DFT results

(011)-oriented Hf3BN2 surface (space group Immm), outermost layer half a layer of Hf, subsurface N, Hf and B | r2SCAN meta-GGA | directionally averaged tensile surface stress -0.7 N/m
ZrNb3N4 (space group P-6m2) | DFT-LDA | DOS within ~0.4 eV of E_F 0.271 states/eV per atom
CdSe(0001)A [P63mc]/Al2O3(0001) [R-3c] stack, lattice match 2 | r2SCAN+rVV10 | work of separation per unit area 1.06 J/m^2 | closest atomic contact across the interface 2.40 Å | interfacial dipole 0.555 eV
(110)-oriented K2NaNiF6 surface (space group I4/mmm), outermost layer half a layer of K, subsurface F, from the bulk band edges | r2SCAN+U | surface EA 4.53 eV
CdI2-type IrTe2 | vdW-DF3-opt2 | mass per unit volume 10.13 g cm⁻³ | signed distance to the hull of all other phases (positive above) 25 meV per atom | electronic DOS g(E_F) 0.60 per eV per atom; vs experimental value: density 10.3 g/cm³ (X-ray density)
Mn2Co3NiAu2N (space group Fmm2) | DFT-LDA (remark: doubtful: it includes the strain energy of another functional's geometry) | ΔH_mix relative to Mn2Ni4Au2N (I4/mmm) and Mn2Co4Au2N (I4/mmm) 4.077 meV per atom
CuMnIrS4 (space group Imma) | r2SCAN meta-GGA | principal component of the electric field gradient at the copper site -0.29 ×10²¹ V/m² | Cu NQCC (absolute value) 1.52 MHz | position of the highest-frequency peak in the copper NQR spectrum 0.776 MHz | principal component of the electric field gradient at the manganese site 0.67 ×10²¹ V/m²
Ni2Al9 (space group P21/c), Hg(Al) center (site 5 of 5), 1 in 36 | MS1 (remark: doubtful: it includes the strain energy of another functional's geometry) | substitution energy E_sub 0.55 eV
HgZnCdSe3 (space group Cc), +1% uniaxial strain along [010] | PET-OMat-S (machine-learned potential) (remark: without LO-TO splitting) | ω_max(Γ) 192 cm^-1
As0.267Ga0.733P (space group F-43m), random substitutional alloy | r2SCAN meta-GGA (remark: The cell didn't keep the structure that is given, since its atoms moved up to 0.9 Å from their sites and it was strained by 7%, so its values are those of a distorted form) | ΔE_mix 11.2 meV per atom | ΔH_mix/[x(1 − x)] 0.115 eV per shared site | mass per unit volume 4.03 g cm⁻³ | excess volume over the linear Vegard interpolation between end members -0.9 %
1L-Bi2Te2Se/1L-PtSeTe | r2SCAN+rVV10 with HSE06 band edges (remark: unreliable, as it has next to no gap; this method failed a lab check: barrier for holes) | valence band offset (PtSeTe relative to Bi2Te2Se) 0.708 eV
B34O9S28 (space group P3) | r2SCAN+rVV10 | net magnetization 0.00 μB per atom
TiGeO4 (space group C2/m), C2/m order with 25% unlike pairs | HSE06 hybrid DFT | lowest photon energy hν with α ≥ 10 μm⁻¹ 4.896 eV | reflectivity at 589 nm 12.95 % | real part of the complex refractive index at 589 nm 2.124 | imaginary part of the refractive index at 589 nm 0.000 | real part of the complex refractive index at 193 nm 2.185 | imaginary part of the refractive index at 193 nm 1.074
ZnInMoO4 (space group Imma) | r2SCAN meta-GGA | site-averaged Mo spin moment (incl. induced contributions) 2.73 μ_B
Na2Al2PoTe3 (space group Fmm2) | GGA-PBEsol | ΔH_f -0.60 eV per atom
ordered In0.6Al0.4P (space group Cm) | r2SCAN+D4 | ΔH_f -0.51 eV per atom
pyrite-type PtN2 | derived from a search for surface states (r2SCAN) (remark: a learned potential puts a cut that couldn't be used 0.27 J/m² lower) | semi-local surface gap normalised to the bulk value, E_g,surf/E_g,bulk 0.00 %
scheelite-type LaAsO4, at 300 K | r2SCAN meta-GGA | median phonon mean free path for heat conduction 31 nm | median group velocity v_g of the heat carriers 2.8 km/s | median relaxation time of heat-carrying phonons 8.7 ps
C54-TiSi2, -1.6% biaxial strain in the (100) plane | r2SCAN meta-GGA | unit-cell parameter a 4.805 Å | lattice constant b 8.100 Å | lattice parameter c 8.382 Å | mass per unit volume 4.237 g cm⁻³ | mean distance to the closest neighbouring atom 2.501 Å | minimum first-shell coordination distance d_min of Ti 2.515 Å; vs experimental value: TiSi2 (Fddd): a = 4.8, b = 8.268, c = 8.552 Å (diffraction, on the paper's own axes); unstrained TiSi2 (Fddd): density 4.1 g/cm³
FeCm4OS6 (space group P63mc) | r2SCAN meta-GGA | electron effective mass along c 1.6 mₑ
Y3Si5 on AlGaN2(0001) | r2SCAN with HSE06 band edges (remark: this method failed its lab check) | hole barrier height 3.47 eV
Zn4CrN4S (space group I-4), Li on Zn's site | r2SCAN+rVV10, against HSE06's band edges | donor level below the CBM 1.69 eV
M-EuTaO4 | r2SCAN meta-GGA | ΔH_f -3.25 eV per atom
FePdF4 (space group P-3) | r2SCAN+U | maximum on-site magnetic moment 4.08 μ_B | magnetisation μ_0M 0.22 T | abs((N_↑ − N_↓)/(N_↑ + N_↓)) at E_F 2 % | magnetic energy difference ΔE = E_other − E_FM (lowest-energy other order) -97 meV per magnetic atom
ordered Cd0.5Zn0.5S (space group Pmc21), S(Zn) center, in the growth that favours it most | r2SCAN with HSE06 band edges (remark: further charges may be stable) | E_f(q = +2, E_F = E_VBM) 1.12 eV | E_f(q = +1, E_F = E_VBM) 1.47 eV | E_f(q = 0, E_F = E_VBM) 2.08 eV | E_f(q = -1, E_F = E_VBM) 3.82 eV | E_f(q = -2, E_F = E_VBM) 5.46 eV
BaMgPt (space group P4/nmm) | r2SCAN meta-GGA | bulk modulus 33 GPa
Li4Ta3NbO12 (space group R3) | r2SCAN meta-GGA | 298 K rms displacement ⟨u_c²⟩^(1/2) of lithium atoms 0.135 Å | root-mean-square displacement of lithium perpendicular to the c axis at 298 K 0.112 Å | 298 K rms displacement ⟨u_c²⟩^(1/2) of tantalum atoms 0.054 Å | root-mean-square displacement of tantalum perpendicular to the c axis at 298 K 0.058 Å | 298 K rms displacement ⟨u_c²⟩^(1/2) of niobium atoms 0.056 Å | root-mean-square displacement of niobium perpendicular to the c axis at 298 K 0.060 Å
Hf8N5 (space group P-4m2), (201) surface | r2SCAN meta-GGA | surface energy σ 2.20 J/m^2
Pd7SnSe2 (space group I4/mmm) | r2SCAN meta-GGA | DOS at the Fermi level (SOC included) 0.61 per eV per atom
K2DyTmTe4 (space group P2/m) | r2SCAN+rVV10 | a-axis hole mass m_h,a 0.36 mₑ | m_h* along b 0.36 mₑ | effective mass of holes along c* 2.3 mₑ
ScNb2Ge2 (space group P4/mbm) | r2SCAN meta-GGA | N(E_F) 0.39 per eV per atom
CdIn2Se4 (space group I-42m) | r2SCAN+rVV10 and r2SCAN | single-crystal elastic constant C11 50.4 GPa | single-crystal elastic constant C12 36.9 GPa | single-crystal elastic constant C13 26.1 GPa | single-crystal elastic constant C33 44.0 GPa | single-crystal elastic constant C44 21.5 GPa | single-crystal elastic constant C66 31.8 GPa